First-principles data

| crystal | symmetry | functional | result | experiment |
|---|---|---|---|---|
| Ba<sub>4</sub>B<sub>11</sub>O<sub>20</sub>F | No. 36 | r2SCAN | volume per atom 12.1 Å3/atom | volume 12.04 Å³/atom (296 K, diffraction) |
| Mn<sub>2</sub>FeWO<sub>6</sub> (manganese iron tungsten oxide) | No. 1 | r2SCAN+U | volume per atom 11.3 Å3/atom | - |
| Y4Mg3 | I4/mmm | r2SCAN | volume-normalised absorption cross-section of a small spherical particle in water over 400–700 nm 22 μm²/μm³; volume-normalised absorption cross-section of a small spherical particle in water over 700–1350 nm 6.1 μm²/μm³ | - |
| film of tetragonal InGaP<sub>2</sub>(100) [zincblende (110)] on tetragonal CuInS<sub>2</sub>(110) | - | r2SCAN+rVV10 with HSE06 band edges | valence band discontinuity ΔE<sub>v</sub> (positive if higher in the film) 0.174 eV; conduction band discontinuity ΔE<sub>c</sub> (positive if higher in the film) 0.766 eV | - |
| C2/m Sr2Ru3O10(10-1) on P63/mmc NiAs(10-11) | - | r2SCAN+rVV10 | work of separation 1.67 J/m2; minimum interfacial distance 1.77 angstrom; contact potential difference Φ(film) − Φ(substrate) 0.423 eV | - |
| albertiniite (FeSO<sub>3</sub>·3H<sub>2</sub>O) | - | r2SCAN+U+rVV10 | stiffness coefficient c<sub>46</sub> -1.8 GPa | - |
| Y<sub>2</sub>Pt<sub>3</sub>InSi<sub>4</sub> (yttrium platinum indium silicide) | No. 115 | r2SCAN | calculated energy gap including spin-orbit interaction 0.00 eV | - |
| YScSe2 | P4/mmm | PBEsol | frequency of the lowest Γ-point optical mode (negative values denote imaginary frequencies) 56.60 1/cm | - |
| Na5AgP2 | P63/mmc | r2SCAN | average Bader volume per Na atom 11.1 Å^3; average Bader volume per Ag atom 34.8 Å^3; average Bader volume per P atom 48.9 Å^3 | - |
| intermetallic Ca<sub>2</sub>Ag<sub>4</sub>InAl<sub>3</sub> | No. 115 | r2SCAN | stiffness coefficient c<sub>11</sub> 92.6 GPa; stiffness coefficient c<sub>12</sub> 38.5 GPa; stiffness coefficient c<sub>13</sub> 61.8 GPa; stiffness coefficient c<sub>33</sub> 94.2 GPa; stiffness coefficient c<sub>44</sub> 23.3 GPa; stiffness coefficient c<sub>66</sub> 22.6 GPa | - |
| ScBr<sub>2</sub>Cl | No. 12 | r2SCAN+rVV10 | stiffness coefficient c<sub>44</sub> 3.7 GPa; stiffness coefficient c<sub>55</sub> 4.7 GPa; stiffness coefficient c<sub>66</sub> 12.5 GPa; stiffness coefficient c<sub>15</sub> -0.1 GPa; stiffness coefficient c<sub>25</sub> -0.4 GPa; stiffness coefficient c<sub>35</sub> -0.4 GPa | - |
| tetragonal CsAuI3 perovskite | I4/mmm | r2SCAN+rVV10 shifted to the HSE06 gap | long-wavelength refractive index 3.39; high-frequency dielectric constant ε<sub>∞</sub> 11.5; long-wavelength birefringence 1.479; refractive-index anisotropy at 589 nm 1.468; photon energy at which the direct absorption coefficient reaches 1 μm⁻¹ 0.80 eV | - |